DFT results

Q: What does PET-OMAD-S (machine-learned potential) give for CaB6 (Pm-3m, #221) (remark: without LO-TO splitting)?
A: The ω_max(Γ) is 1256 cm-1.
When it is measured, the highest zone-centre phonon is 1279 cm⁻¹ (powder, Raman at ambient pressure).

Task: estimate the PBEsol result for CaC2 (I4/mmm, #139) (remark: without LO-TO splitting).
Answer: ω_max(Γ) 1862 cm-1
Experiment gives it a highest zone-centre phonon of 1860 cm⁻¹ (powder).

Q: What does PBEsol give for ScGaAl2N4 (R3m, #160) (remark: without LO-TO splitting)?
A: The ω_max(Γ) is 750 cm-1.

Q: What does PET-MAD-S 1.6 (machine-learned potential) give for Hf3WAl2C2 (P3m1, #156) (remark: without LO-TO splitting)?
A: The ω_max(Γ) is 618 cm-1.

Task: estimate the PBEsol result for rock salt CsH (remark: without LO-TO splitting).
Answer: ω_max(Γ) 403 cm-1

Task: estimate the PBEsol result for rock salt CaS (Fm-3m, #225) ((111) plane strained biaxially by -1.6%) (remark: without LO-TO splitting).
Answer: ω_max(Γ) 243 cm-1
Measurements on unstrained CaS (Fm-3m) find a highest zone-centre phonon of 229 cm⁻¹ (single crystal, infrared reflection).

Q: What does SevenNet-l3i5 (machine-learned potential) give for Mo2TaC2N (P-3m1, #164) (remark: without LO-TO splitting)?
A: The ω_max(Γ) is 628 cm-1.

Q: What does PBEsol give for ZnAl2O4 spinel (Fd-3m, #227) (pressure: 3 GPa) (remark: without LO-TO splitting)?
A: The ω_max(Γ) is 769 cm-1.
In experiments on ZnAl2O4 (Fd-3m) at ambient pressure, the highest zone-centre phonon is 758 cm⁻¹ (single crystal, Raman).

Q: What does PBEsol give for Be2C (Fm-3m) (remark: without LO-TO splitting)?
A: The ω_max(Γ) is 708 cm-1.

Q: What does r2SCAN give for BaO (R3m) (remark: without LO-TO splitting)?
A: The ω_max(Γ) is 411 cm-1.
When BaO (Fm-3m) is measured, the highest zone-centre phonon is 146 cm⁻¹ (infrared TO mode).

Task: estimate the LDA result for zinc blende ZnS (remark: without LO-TO splitting).
Answer: ω_max(Γ) 293 cm-1
In the lab, it shows a highest zone-centre phonon of 276.9 cm⁻¹ (inelastic neutron scattering at room temperature).

Task: estimate the PBEsol result for 2H-SiC (P63mc) (-1.5% biaxial strain in the (0001) plane) (remark: without LO-TO splitting).
Answer: ω_max(Γ) 843 cm-1
Experiment gives unstrained SiC (3-layer polytype, F-43m) a highest zone-centre phonon of 795 cm⁻¹ (Raman).